1. Ag2GaAlS4 (#82), self-trapped hole (STH): DFT (r2SCAN) (remark: no self-trapped carrier was found) trapping energy 0.00 eV
2. BaIr2As2 (I4/mmm), (100) surface, 8.1 Å film: MS-PBEl (remark: doubtful: it includes the strain energy of another functional's geometry) surface energy 0.8 J/m²
3. TeS2 (#5), T = 300 K: r2SCAN+rVV10 frequency below which heat is carried (50%) 41 cm-1, frequency below which heat is carried (90%) 100 cm-1
4. Si0.40625Ge0.5Sn0.09375/Ge heterostructure (substrate: Ge(001)): HSE06+SOC calculated second layer's gap 0.716 eV
5. NiAg2Cu4 (Cm): PBEsol+DMFT largest lasting moment of a d shell in the paramagnet 0.184 μB, largest instantaneous moment of a d shell 0.968 μB, mass enhancement of the quasiparticles 1.391
6. Ti4NiInN2 (#187): DFT (r2SCAN) electrons per atom (filled shells, Ti 3d) 2.7, band centre from the Fermi level (filled shells, Ti 3d) -2.45 eV, electrons per atom (filled shells, Ni 3d) 8.8, band centre from the Fermi level (filled shells, Ni 3d) -2.00 eV, electrons per atom (filled shells, In 5s) 1.1, band centre from the Fermi level (filled shells, In 5s) -5.94 eV
7. chalcopyrite BeGeAs2, As(Ge) defect: r2SCAN with HSE06 band edges unpaired electrons (charge +1) 0.00, unpaired electrons (charge 0) 1
8. ScSe3 (Cmcm): r2SCAN+rVV10 field gradient Vzz (Sc) 0.17 ×10²¹ V/m², field gradient's asymmetry (Sc) 0.11, quadrupole coupling size (Sc) 0.922 MHz, highest NQR line (Sc) 0.197 MHz
9. Sr3AlAs3 (#64), As(Al) defect, defect formation energy minimized over growth conditions: r2SCAN+rVV10 with HSE06 band edges formation energy with Fermi level at valence band top (charge +2) 0.51 eV, formation energy with Fermi level at valence band top (charge +1) 0.84 eV, formation energy with Fermi level at valence band top (charge 0) 1.45 eV, formation energy with Fermi level at valence band top (charge -1) 2.67 eV, formation energy with Fermi level at valence band top (charge -2) 4.02 eV
10. CuAu-type CuInS2, +1.6% biaxial (001) strain at constant perpendicular cell length: evGW0@r2SCAN onset of strong absorption (10 per μm) 1.903 eV, reflectance at 589 nm 25.95 %, refractive index at 589 nm 2.885, extinction coefficient at 589 nm 0.699, refractive index at 193 nm 2.073, extinction coefficient at 193 nm 1.837 [lab value: unstrained CuInS2 (chalcopyrite, I-42d): refractive index = 2.6]
11. cubic SrTiO3 (110) deposited on monoclinic MgV2O6 (001): r2SCAN+rVV10 with HSE06 band edges valence offset (film less substrate) 0.38 eV, conduction offset (film less substrate) -0.26 eV
12. In7AlP8 (F-43m), Si on Al's site: hybrid DFT (HSE06) transition level above valence band (+1/0) 1.69 eV, transition level below conduction band (+1/0) 0.01 eV
13. hexagonal Na3Sb (P63/mmc): DFT (PBEsol) volume 29 Å³ per atom [lab value: volume = 29.48 Å³/atom (diffraction)]
14. hexagonal MoTe2 (0001)/rhombohedral Ba3Nb2O8 (0001) junction: r2SCAN+rVV10 work of separation 0.313 J/m², shortest distance across 3.76 Å, interface dipole 0.635 eV
15. TlMn2O4 (#15): r2SCAN+U field gradient Vzz (Tl) 3.09 ×10²¹ V/m², field gradient's asymmetry (Tl) 0.30
16. RuIn3 (#136): r2SCAN+D4 lattice constant a 7.006 Å, lattice constant c 7.267 Å [lab value: a = 6.995, c = 7.236 Å (powder X-ray diffraction)]
17. DyS (#225): DFT (r2SCAN) states at the Fermi level per eV per atom of its element (Dy 5d) 0.69, states at the Fermi level per eV per atom of its element (S 3p) 0.077
18. BaSi7N10 (#7), Si(i) defect, defect formation energy minimized over growth conditions: r2SCAN with HSE06 band edges (remark: further charges may be stable) formation energy with Fermi level at valence band top (charge +2) -0.35 eV, formation energy with Fermi level at valence band top (charge +1) 2.32 eV, formation energy with Fermi level at valence band top (charge 0) 5.77 eV, formation energy with Fermi level at valence band top (charge -1) 10.24 eV, formation energy with Fermi level at valence band top (charge -2) 13.96 eV, formation energy with Fermi level at valence band top (charge -3) 19.27 eV
19. AgCuPO4 (#2): r2SCAN+rVV10 density 5.12 g/cm³, cohesive energy 4.67 eV/atom
20. BiScS3 (#161): r2SCAN+SOC valence spin splitting 33 meV, conduction spin splitting 350 meV, conduction spin splitting coefficient α 1.3 eV Å
21. cubic GaP, (3 3 1) face: DFT (r2SCAN) (remark: may be polar) surface energy 1.2 J/m² [lab value: GaP (zinc-blende, F-43m): surface energy = 1.9 J/m² ((110) face)]
22. ilmenite-type MgSnO3: a hybrid's calculation of manganese's light (HSE06 ΔSCF on r2SCAN+U's structure, scaled to measurement) energy of Mn²⁺'s emission 1.96 eV
23. BiIrSe (#198), small electron polaron: DFT (r2SCAN) (remark: no self-trapped carrier was found) trapping energy 0.00 eV
24. Pd3AuB (#221): DFT (r2SCAN) interband ε2 (0.5 eV) 57, interband ε2 (0.75 eV) 68, interband ε2 (1 eV) 49, interband ε2 (1.25 eV) 38, interband ε2 (1.5 eV) 32, interband ε2 (2 eV) 27